Simulation summary

Calculations on Na$_3$Sc$_2$MoO$_6$ (space group C2/m, no. 12) with HSE06 yield a calculated least direct gap of 3.09 eV.
Calculations on V$_2$WMo (space group P4/mmm, no. 123) with r2SCAN yield a mean interband ε2 from 800 to 2500 nm of 30.
Calculations on MoCr$_4$Al (space group F-43m, no. 216) (+0.75% strain applied along the [110] axis) with HSE06 yield a density of states within about 0.2 eV of the Fermi level of 0.395 states/eV per atom, an energy relative to the unstrained cell of 0.700 meV/atom and a uniaxial stress, positive in tension of 2.271 GPa.
Calculations on Ni2AuGa (space group P4/mmm) with LDA yield a formation energy of -0.27 eV/atom.
With r2SCAN+U, we obtain for La$_3$Mo$_2$O$_{10}$ (space group P1, no. 1) a mean Bader charge (La) of 2.21 e, a mean Bader charge (Mo) of 2.71 e and a mean Bader charge (O) of -1.21 e.
Calculations on Zn2MoO4(TeO3) (space group P21) with r2SCAN yield a powder d of 0.91 pm/V, a largest d with pump and harmonic polarised alike of 1.61 pm/V and a Miller ratio of 0.041 pm/V.
With r2SCAN shifted to the HSE06 gap, we obtain for Na$_3$Y$_2$AcS$_6$ (space group C2/m, no. 12) a refractive index at 589 nm (perpendicular to the ab plane) of 2.19, a refractive index at 589 nm (along b) of 2.31 and a refractive index at 589 nm (along a) of 2.31.
Calculations on BaCu$_4$F$_{12}$ (space group Im-3m, no. 229) with r2SCAN yield a mean Bader charge (Ba) of 1.71 e, a mean Bader charge (Cu) of 1.63 e and a mean Bader charge (F) of -0.69 e.
Calculations on SnPb$_5$C$_4$Ge$_2$ (space group P1, no. 1) with HSE06 yield a density of states within about 0.4 eV of the Fermi level of 0.118 states/eV per atom and an energy of mixing from Pb3C2Ge and Sn3C2Ge in the Imm2 structure of 3.710 meV/atom.
Calculations on AgCd$_2$GaSe$_2$S$_2$ (space group Cm, no. 8) with r2SCAN+rVV10 and r2SCAN yield an elastic constant (C44) of 16.3 GPa, an elastic constant (C55) of 17.6 GPa, an elastic constant (C66) of 11.5 GPa, an elastic constant (C15) of 9.9 GPa, an elastic constant (C25) of -2.8 GPa and an elastic constant (C35) of -1.9 GPa.
With dielectric-dependent PBE0, we obtain for MgO/InSb (remark: a learned potential made the glass; this method failed its lab check) a calculated insulator gap of 5.660 eV.
With GAM, we obtain for A15 V$_3$Al (remark: doubtful) a lowest optical phonon at the zone centre (negative if imaginary) of 159.2 cm⁻¹.
With r2SCAN+U, we obtain for Sr4MgFe3O12 (space group Im-3m) a magnetisation of 0.57 T and a spin polarisation at Fermi level of -48 %.
With PBEsol+D3(BJ), we obtain for the Ca$_4$Ga$_2$Al (10-11) surface (space group R-3m, no. 166) (8.7 Å thick film) (remark: doubtful: it includes the strain energy of another functional's geometry) a surface energy of 1.12 J/m2.
With r2SCAN+rVV10, we obtain for HgGa$_2$Si$_2$Se$_2$ (space group R-3m, no. 166) a net magnetic moment of 0.00 μB/atom.
With rVV10, we obtain for zinc oxide (ZnO) (remark: without LO-TO splitting) a highest zone-center phonon frequency of 512 cm-1. Experiment gives ZnO (P63mc) a highest zone-centre phonon of 552 cm⁻¹ (the silent B1 mode, at 10 K, by inelastic neutron scattering, on a single crystal).